Computed values

According to DFT-r2SCAN, Pd6ZnSb2 (P-62m) has a mean Bader charge on palladium atoms of -0.26 e, a mean Bader charge on zinc atoms of 0.43 e and a mean Bader charge on antimony atoms of 0.56 e.
At the r2SCAN+rVV10 level, orthorhombic ordered In₀.₂Al₀.₈Sb (Imm2) shows a density of 4.57 g/cm³, an energy relative to competing phases of 3 meV atom⁻¹ and a cohesive energy (E_coh) of 3.39 eV atom⁻¹.
According to DFT-PBEsol, tetragonal MnCo₅Ga₄ (P4/mmm) has a magnetization M of 0.47 μ_B/atom.
At the DFT-r2SCAN level, tetragonal Zn₅Ga₄ (I4/mmm) shows an orbital-resolved DOS at E_F for Zn 3d (eV⁻¹ per Zn atom) of 0.009, an orbital-resolved DOS at E_F for Ga 4s (eV⁻¹ per Ga atom) of 0.14 and an orbital-resolved DOS at E_F for Ga 4p (eV⁻¹ per Ga atom) of 0.34.
At the DFT-PBEsol level, MgO (Cmc21) shows a volume per atom of 11.8 A^3/atom. Measurements on MgO (Fm-3m) find a volume of 9.35 Å³/atom (300 K, diffraction).
At the r2SCAN+D4 level, monoclinic CuAl₂O₃(OH) (P2₁/c) shows a density of 4.32 g/cm³ and an energy relative to competing phases of 16 meV atom⁻¹.
According to DFT-HSE06, hexagonal DyGaO₃ (P6₃cm) (remark: 4f levels left out) has a calculated bandgap energy of 4.69 eV.
At the r2SCAN+U level, monoclinic SrFe₃O(PO₄)₃ (P2₁/m) (at 600 K) shows a κ_L of 1.5 W/(m K), a lattice thermal conductivity κ_pure of isotopically pure material of 1.5 W/(m K), a phonon thermal conductivity for a grain size of 100 nm of 1.4 W/(m K), a thermal diffusivity α (lattice only) of 0.52 mm²/s, an isochoric heat capacity per unit volume of 2.93 MJ/(m³ K) and an anharmonic phonon line width in % of frequency (heat-capacity-weighted average) of 5.8.